Calculations on AlMn3Zr2 (P63/mmc) with r²SCAN yield an E_form of -0.29 eV/atom.
Calculations on the NbTe5(0 1 0) surface (Cmcm) with r2SCAN+rVV10 yield a surface energy σ of 0.15 J/m2.
Calculations on the CuIrMg3(1 1 0) surface (Cmcm) (slab thickness = 8.6 Å) with HSE yield an E_vac − EF of 3.46 eV.
Calculations on Nb8Ag (I4/mmm) with GFN1-xTB (tight binding) (remark: without LO-TO splitting) yield a highest phonon wavenumber at q = 0 (without LO–TO splitting) of 206 cm^-1.
With r²SCAN, we obtain for Fe9HfSc2 (R-3m) an average Bader charge of Sc of 1.44 e, an average Bader charge of Hf of 1.56 e and an average Bader charge of Fe of -0.49 e.
Calculations on Pd4Pu3 (R-3) with r²SCAN yield a volume per atom of 21.5 A^3/atom. Experimentally, it has a volume of 21.09 Å³/atom (diffraction).
Calculations on C6H16BrN (P21) with r2SCAN+rVV10 yield a conduction-band density-of-states effective mass of 0.95 m_e, an effective density of states at the conduction band edge at 300 K of 2.3e+19 cm⁻³, an energy distance from the lowest conduction band to the next of 0.90 eV, a mh* of 12 m_e, a hole density-of-states effective mass of 20 m_e and an effective density of states in the valence band at 300 K of 2.2e+21 cm⁻³.
Calculations on BeCN2 (I-4m2) with DFT-LDA yield a lowest optical phonon frequency at Γ (imaginary shown as negative) of 364.4 cm^-1, an ε∞ (isotropic average) of 3.768, a static refractive index n(0) averaged over directions of 1.941 and a birefringence Δn (ne − no) of 0.716.
Calculations on NbFeBa2O6 (Fm-3m) with LAK (remark: doubtful) yield a hole effective mass (harmonic mean over directions) of 0.711 m_e.
Calculations on NbBaO3 (Cmcm) with r2SCAN+rVV10 yield a volume per atom of 13.9 A^3/atom. Experiment gives NbBaO3 (Pm-3m) a volume of 13.18 Å³/atom (diffraction).
With r2SCAN+rVV10, we obtain for NbS2 (Cmcm) a calculated Eg (1L) of 0.28 eV and a calculated smallest direct gap of the isolated layer of 0.38 eV.
Calculations on GaInCa6 (I4/mmm) with r²SCAN yield an absolute value of eQV_zz/h at the gallium nucleus of 9.17 MHz and a highest zero-field quadrupole resonance frequency of the Ga nuclei of 4.59 MHz.